Computed values

Q: What does r²SCAN give for orthorhombic CoTa₄C₂ in #63?
A: The bulk elastic modulus is 268 GPa.

Task: estimate the SevenNet-0 (machine-learned potential) result for IrPd8 in I4/mmm.
Answer: average volume per atom 15 A^3/atom

Task: estimate the r²SCAN result for monoclinic DyNdC₄ in #12.
Answer: elongation of the equilibrium crystal shape 1.44, flatness of the equilibrium crystal shape 1.01, relative area of the most exposed facet family in the Wulff construction 74 %, weighted surface energy of the Wulff shape 0.82 J m⁻², ΔEf (5 nm particle) -0.216 eV atom⁻¹ and sphericity of the Wulff shape 0.80

Q: What does PET-OMAD-S (machine-learned potential) give for tetragonal Hf₂Si in #140?
A: The lowest Γ-point phonon frequency excluding acoustic modes (imaginary reported as negative) is 98.45 cm⁻¹.

Q: What does r²SCAN+rVV10 give for orthorhombic PtRb₂Se₂ in #71 (T = 600 K)?
A: The a-axis lattice thermal conductivity of a single 100 nm grain is 2.0 W/m·K, the lattice contribution to the thermal conductivity along b within one grain of size 100 nm is 0.55 W/m·K and the κL along c in a single 100 nm grain is 0.60 W/m·K.

Task: estimate the r²SCAN result for the (0001) surface of KPa3P4 in R-3m (another cut).
Answer: surface energy 0.8 J m⁻²

Q: What does r²SCAN give for Cu2GeS3 in Fdd2?
A: The ΔHf is -0.4 eV atom⁻¹.
Measurements on Cu2GeS3 (Cc) find a formation enthalpy of -213.7 kJ/mol (298 K, EMF with Cu4RbCl3I2 solid electrolyte).

Task: estimate the r²SCAN result for orthorhombic NbTaCr₂C₄ in #74 (Imma site ordering, fraction of unlike pairs = 62%) (remark: not the ground state).
Answer: magnetic moment 0.6 μB per atom